DFT results

[DFT (PBEsol)] zinc-blende mercuric telluride, at 6 GPa (remark: without LO-TO splitting): highest Γ-point phonon frequency = 139 cm^-1; vs measured: HgTe (zinc blende, F-43m): highest zone-centre phonon 116 cm⁻¹ (film, 1.5 K, resonant Raman scattering)
[r2SCAN+D4] TeCl (C2/m) (remark: without LO-TO splitting): highest Γ-point phonon frequency = 303 cm^-1
[DFT (PBEsol)] BaAuSb (P63/mmc) (remark: without LO-TO splitting): highest Γ-point phonon frequency = 142 cm^-1
[DFT (PBEsol)] alpha-beryllia, at 3 GPa (remark: without LO-TO splitting): highest Γ-point phonon frequency = 881 cm^-1; vs measured: BeO (bromellite, P63mc) at ambient pressure: highest zone-centre phonon 1097 cm⁻¹ (Raman)
[DFT (LDA)] LiI (Fm-3m) (remark: without LO-TO splitting): highest Γ-point phonon frequency = 171 cm^-1; vs measured: LiI (Fm-3m): highest zone-centre phonon 144 cm⁻¹ (film, far-infrared transmission)
[r2SCAN+rVV10] vysotskite (palladium(II) sulfide) (P42/m) (remark: without LO-TO splitting): highest Γ-point phonon frequency = 395 cm^-1; vs measured: highest zone-centre phonon 400.1 cm⁻¹ (tetragonal PdS, ceramic, 10 K, Raman scattering)
[DFT (PBEsol)] magnesia (MgO) (Fm-3m), +1% biaxial strain in the (111) plane (remark: without LO-TO splitting): highest Γ-point phonon frequency = 378 cm^-1; vs measured: unstrained MgO (rocksalt, Fm-3m): highest zone-centre phonon 396 cm⁻¹ (single crystal, 300 K, infrared spectroscopic ellipsometry)
[DFT (PBE)] calcium difluoride (CaF2) (Fm-3m) (remark: without LO-TO splitting): highest Γ-point phonon frequency = 307 cm^-1; vs measured: highest zone-centre phonon 320 cm⁻¹ (fluorite, Raman spectroscopy)
[DFT (PBEsol)] rock-salt rubidium fluoride (Fm-3m) (remark: without LO-TO splitting): highest Γ-point phonon frequency = 150 cm^-1; vs measured: highest zone-centre phonon 156 cm⁻¹ (far-infrared reflection)
[DFT (PBEsol)] HfSiC2 (R3m), -1.2% biaxial strain in the (0001) plane (remark: without LO-TO splitting): highest Γ-point phonon frequency = 789 cm^-1
[HSE06+D3] molybdenum(IV) selenide (MoSe2) (R3m) (remark: without LO-TO splitting): highest Γ-point phonon frequency = 375 cm^-1; vs measured: MoSe2 (2H, P63/mmc): highest zone-centre phonon 353 cm⁻¹ (few layers, film, 2 layers, 300 K, confocal Raman)
[DFT (PBEsol)] Li2O (Fm-3m), +0.75% shear strain between [001] and [110] (remark: without LO-TO splitting): highest Γ-point phonon frequency = 536 cm^-1; vs measured: unstrained Li2O (antifluorite, Fm-3m): highest zone-centre phonon 520 cm⁻¹ (powder, Raman spectroscopy)
[r2SCAN+D4] aluminium oxyiodide (AlOI) (Pmmn) (remark: without LO-TO splitting): highest Γ-point phonon frequency = 717 cm^-1
[PET-OMat-S (machine-learned potential)] AlB2-type zirconium boride (remark: without LO-TO splitting): highest Γ-point phonon frequency = 749 cm^-1
[DFT (LDA)] B2 RhIn (remark: without LO-TO splitting): highest Γ-point phonon frequency = 184 cm^-1
[DFT (r2SCAN)] TbInTa2O8 (P2) (remark: without LO-TO splitting): highest Γ-point phonon frequency = 820 cm^-1